GW (G0W0 from r2SCAN) predicts that In2Se2S (Cc) (start: r²SCAN) has a computed electronic band gap of 2.2 eV.

HSE06@PBE predicts that ordered MgSi0.5Ge0.5N2 (Pc) has a computed electronic band gap of 4.9 eV.

DFT-HSE06 gives CdMnSe2 (cadmium manganese selenide) (P-4m2) a computed electronic band gap of 2.4 eV.

DFT-r2SCAN gives CaZrF6 (P21/m) a computed electronic band gap of 6.8 eV.

RPBE predicts that marcasite FeTe2 (Pnnm) (remark: doubtful: the gap is so narrow that the bands may be crossed or inverted) has a computed electronic band gap of 0.1 eV. In experiments on it, the band gap is 0.92 eV (marcasite, polycrystal, thermal gap, from data above 600 K).

DFT-r2SCAN gives Ba4Gd2Co2O11 (barium gadolinium cobalt oxide) (C2) a computed electronic band gap of 1.3 eV.

GW (G0W0 from PBE) predicts that Mg2ZnO3 (magnesium zinc oxide) (I4/mmm) has a computed electronic band gap of 4.3 eV.

DFT-PBEsol gives AlB2-type VB2 (P6/mmm) (+1.5% uniaxial strain along [11-20]) a computed electronic band gap of 0.0 eV. Experimentally, unstrained VB2 (P6/mmm) has a band gap of 0 eV (a metal, no gap).

SCAN predicts that BaSe3 (barium selenide) (P-42_1m) has a computed electronic band gap of 1.3 eV. When it is measured, the band gap is 1.6 eV (powder, optical absorption edge).

HSE06@PBE gives wurtzite BP (P6_3mc) a computed electronic band gap of 1.7 eV. Experiment gives BP (F-43m) a band gap of 2.0 eV (298 K).

DFT-PBE gives the (001) facet of cubic SrSi2 (film 6.5 angstroms in thickness) a computed electronic band gap of 0.0 eV. When bulk SrSi2 (P4332) is measured, the band gap is 0.04 eV (polycrystal, electrical transport).

PBE0@PBE gives zincblende CdTe (F-43m) (ε_[001] = +3%, uniaxial) a computed electronic band gap of 2.1 eV. Measurements on unstrained CdTe (F-43m) find a band gap of 1.45 eV (bulk).

DFT (LDA) predicts that Pt2S2SeTe (Cm) (-3% uniaxial strain along [100]) has a computed electronic band gap of 0.0 eV.

r2SCAN+rVV10 predicts that antifluorite Li2Se has a computed electronic band gap of 3.4 eV.

PBE0 predicts that Sn9Pb3O16 (C222) has a computed electronic band gap of 1.7 eV.

LDA (VWN) gives beta-Si3N4 (P6_3/m) (under biaxial strain of +1.6% in the (0001) plane) a computed electronic band gap of 4.2 eV. Experimentally, unstrained Si3N4 (amorphous) has a band gap of 5.0 eV (298 K).